Computed values

We ran r2SCAN+rVV10 on CsAgBiBr5 (C2/c) and found that its V/N is 36.8 Å^3/atom.
We ran PET-OMat-S (machine-learned potential) on V6MoFe (P4/mmm) and found that its V/N is 13.2 Å^3/atom.
We ran r2SCAN+rVV10 on Ca3PbPo4 (Pmmm) and found that its V/N is 35.0 Å^3/atom.
When AuAgSn4 (C2/m) is calculated with GGA-PBEsol, the V/N is 23.7 Å^3/atom.
When C6H6Cl3N3O2 (P21/c) is calculated with r2SCAN+rVV10, the V/N is 11.9 Å^3/atom. In the lab, C6H6Cl3N3O2 (P21/c) shows a volume of 12.80 Å³/atom (298 K, diffraction).
We ran r²SCAN on Pt2AuAl (P4/mmm) and found that its V/N is 15.3 Å^3/atom.
We ran HSE06 on Ga4AlN2As3 (R3m) and found that its V/N is 17.9 Å^3/atom.
When TlSn2Te3 (Immm) is calculated with r2SCAN+rVV10, the V/N is 31.8 Å^3/atom.